crystal  symmetry  system  theory  remark  result  measured
4H-SiC  P6_3mc  Si_C-C_i  HSE06  Si_C–C_i(+4) has rearranged away from the named sites; Si_C–C_i(+4) may not be converged  net spin moment at charge +4 0 Bohr magnetons  -
Ba2WS5  I4mm  -  r2SCAN with spin–orbit coupling  The undoped crystal's own electrons and holes change the coefficient by 10 μV/K or more up to 10¹⁸ per cm³ at 600 K and up to 10¹⁹ at 900 K, and the second set's often at heavier doping and lower temperature too. Those values hang on the gap, and on giving electrons and holes the same relaxation time. r2SCAN usually makes a gap too narrow. HSE06 gives these bands a gap of 1.20 eV  intrinsic a-axis conductivity per unit relaxation time (σa/τ) at T = 600 K 0.0097 ×10¹⁸ per Ω m s; intrinsic a-axis conductivity per unit relaxation time (σa/τ) at T = 900 K 0.15 ×10¹⁸ per Ω m s; σcc/τ at zero doping and T = 600 K 0.0020 ×10¹⁸ per Ω m s; σcc/τ at zero doping and T = 900 K 0.030 ×10¹⁸ per Ω m s  -
La3LuO6  P3m1  -  HSE06  -  calculated energy gap 5.35 eV  -
Ru7IrO16  Immm  T/K = 600  r2SCAN  -  lattice thermal conductivity 21 W/m·K; lattice thermal conductivity κ_pure of isotopically pure material 21 W/m·K; phonon thermal conductivity κph in grains of size 100 nm 12 W/m·K; lattice thermal diffusivity 5.8 mm²/s; isochoric heat capacity per unit volume 3.59 MJ/(m³ K); anharmonic phonon line width in % of frequency (heat-capacity-weighted average) 1.0  -
MoAlB MAB phase  -  (010) face  r2SCAN  -  r2SCAN Ead(H2O) -0.78 eV; r2SCAN Ead(NH3) -1.16 eV; r2SCAN adsorption energy difference (H2O minus NH3) 0.376 eV  -
VRu3  Pmm2  -  r2SCAN  -  plasma energy 5.44 eV; Fermi-surface rms average of vF 4.22 ×10⁵ m/s; bulk resistivity × electron mean free path 7.84 ×10⁻¹⁶ Ω m²; lowest plasma frequency ωp 4.66 eV; ħω_p (max) 6.30 eV; ρλ along the most favorable axis 5.74 ×10⁻¹⁶ Ω m²  -
Sr2GaGe3  Cm  -  r2SCAN  -  C46 0.0 GPa  -
Cs2LiAuF6  I4/mmm  +2.25% shear strain between [110] and [001]  r2SCAN  -  frequency of the lowest Γ-point optical mode (negative values denote imaginary frequencies) 56.27 1/cm; mean high-frequency relative permittivity 2.571; directionally averaged long-wavelength refractive index 1.603  -
Ba3CaMo2O9  C2  -  r2SCAN+U  -  C44 74.8 GPa; C55 77.9 GPa; C66 70.5 GPa; C15 -10.0 GPa; C25 12.1 GPa; C35 3.0 GPa  -
Mg2SiO4  Fddd  -  r2SCAN  -  ⟨V_Bader⟩(Mg) 5.1 Å³; ⟨V_Bader⟩(Si) 2.7 Å³; ⟨V_Bader⟩(O) 15.0 Å³  -
InVTe2O8  P2_1/c  -  r2SCAN+rVV10  -  bulk modulus 51 GPa  -
HfZrAuN  Cmcm  -  r2SCAN  -  bulk resistivity times mean free path along the axis where the product is largest 48.2 ×10⁻¹⁶ Ω m²  -
LaAuSb  P6_3/mmc  -  r2SCAN+rVV10  -  absorption cross section per unit volume of a small sphere in water from 400 to 700 nm 13 μm²/μm³; absorption cross section per unit volume of a small sphere in water from 700 to 1350 nm 3.3 μm²/μm³  -
Bi2MnFeO6  P1  -  r2SCAN+U  -  m*_DOS (electrons) 4.5 m_e; 300 K effective density of conduction-band states NC 2.4e+20 cm^-3; energy separation to the next conduction band of the same spin 0.59 eV; mh* 1.7 m_e; m*_DOS,h 3.4 m_e; VB effective density of states at room temperature 1.6e+20 cm^-3  -
AlIn2Se2S2  C2/m  -  PET-OMat-S (machine-learned potential)  -  atomic volume 22.9 Å^3/atom  -
In0.1875Al0.125Ga0.6875As/Al0.5Ga0.5As0.8125P0.1875 heterojunction on GaAs(001)  -  -  HSE06 with spin–orbit coupling  -  conduction band offset (Al0.5Ga0.5As0.8125P0.1875 relative to In0.1875Al0.125Ga0.6875As) 0.324 eV; valence band offset (In0.1875Al0.125Ga0.6875As relative to Al0.5Ga0.5As0.8125P0.1875) 0.358 eV; calculated Eg(In0.1875Al0.125Ga0.6875As) 1.23 eV; calculated Eg(Al0.5Ga0.5As0.8125P0.1875) 1.91 eV  -
EuZrAs2  R-3m  -  r2SCAN  -  imaginary dielectric function ε2 (interband only) at 0.5 eV 43; imaginary dielectric function ε2 (interband only) at 0.75 eV 25; imaginary dielectric function ε2 (interband only) at 1 eV 14; imaginary dielectric function ε2 (interband only) at 1.25 eV 13; imaginary dielectric function ε2 (interband only) at 1.5 eV 13; imaginary dielectric function ε2 (interband only) at 2 eV 13  -
TiIrRhIn  I-4m2  -  RPA@r2SCAN  -  E_f -0.69 eV/atom  -
Ba5Te4Se  Immm  -  r2SCAN+rVV10  -  m*_DOS (electrons) 0.96 m_e; 300 K effective density of conduction-band states NC 2.4e+19 cm^-3; splitting between the lowest and second-lowest conduction bands 0.06 eV; mh* 0.71 m_e; m*_DOS,h 1.1 m_e; VB effective density of states at room temperature 2.9e+19 cm^-3  -
MgV6O15  P1  -  r2SCAN+U  -  EFG tensor eigenvalue Vzz for Mg -1.33 ×10²¹ V/m²; magnesium electric field gradient (EFG) asymmetry parameter 0.83; size of the Mg NMR quadrupolar coupling CQ 6.41 MHz; highest Mg NQR frequency 1.74 MHz  -
C4H10Cl4NbS2  P2_1  -  r2SCAN+rVV10  -  ⟨V_Bader⟩(Nb) 12.5 Å³; ⟨V_Bader⟩(C) 9.7 Å³; ⟨V_Bader⟩(H) 6.1 Å³; ⟨V_Bader⟩(S) 21.8 Å³; ⟨V_Bader⟩(Cl) 31.8 Å³  -
SNF  P-42_1c  under 1 GPa  r2SCAN+D3(BJ)  -  median energy of optical transitions 8.840 eV  -
BaSi2  P6/mmm  -1% uniaxial deformation along [11-20]  PBEsol  without LO-TO splitting  highest optical phonon frequency at Γ 443 1/cm  BaSi2 (orthorhombic, Pnma): highest zone-centre phonon 486 cm⁻¹ (film, Raman microscopy)
AgO  P21/c  at 600 K  r2SCAN  -  median mean free path of heat carriers 4.7 nm; median velocity of the phonons responsible for heat conduction 1.9 km s⁻¹; median lifetime of the phonons responsible for heat conduction 2.7 ps  -
Mn2Br3Cl  C2/m  -  r2SCAN+U+rVV10  -  electron effective mass along the b axis 1.1 m_e; electron effective mass me* along the c direction 1.3 m_e  -
BGe2P  I-42d  -  HSE06  -  mass density 4.642 g/cm³; average nearest-neighbor distance 2.153 angstrom; lattice parameter along the a axis 5.127 angstrom; cell length c 10.18 angstrom; mean interatomic distance between germanium and its 2 nearest neighbouring atoms 2.081 angstrom  -
BaTaO2N  P4/mmm  -  r2SCAN with spin–orbit coupling  The undoped crystal's own electrons and holes change the coefficient by 10 μV/K or more up to 10¹⁹ per cm³ at 900 K, and the second set's often at heavier doping and lower temperature too. Those values hang on the gap, and on giving electrons and holes the same relaxation time. r2SCAN usually makes a gap too narrow. HSE06 gives these bands a gap of 1.43 eV  ratio of electrical conductivity to relaxation time at room temperature without doping 5.2e-06 ×10¹⁸ per Ω m s; ratio of electrical conductivity to relaxation time at 600 K without doping 0.0085 ×10¹⁸ per Ω m s; ratio of electrical conductivity to relaxation time at 900 K without doping 0.16 ×10¹⁸ per Ω m s  -
K2SnCl6(110)/SnO2(110) stack  -  -  r2SCAN+rVV10 with HSE06 band edges  -  valence band offset (K2SnCl6 relative to SnO2) -0.282 eV; conduction band offset (K2SnCl6 relative to SnO2) 0.561 eV  -
WOCl4  I4  -  r2SCAN+rVV10  -  modulus of rigidity 11 GPa; E 27 GPa  -
stannite-type Ag2ZnSnS4  -  -  HSE06  -  atomic volume 23.2 Å^3/atom  -
CoP2O6  C2/c  T/K = 600  r2SCAN+U  -  κ-weighted median phonon group velocity for transport along the most conductive direction 2.7 km s⁻¹; median heat-carrier lifetime in the most thermally conductive direction 0.65 ps  -
Co3PdTe8  C2/m  -  r2SCAN+rVV10  -  atomic volume 23.1 Å^3/atom  -